formula & space group & method & net moment [μB/atom] & lab value \\
\hline
coccinite (mercuric iodide) & - & r²SCAN+D4 & 0.00 & - \\
AlAuS₂ & R3̄m & r²SCAN+D4 & 0.00 & - \\
3R-Ni₇La₂ & - & r²SCAN & 0.15 & Ni7La2 (P63/mmc): saturation moment per atom = 0.08556 μB (in a saturating field, 4.2 K, magnetisation extrapolated from high field) \\
AcNaS₂ & I4₁/amd & r²SCAN+rVV10 & 0.00 & - \\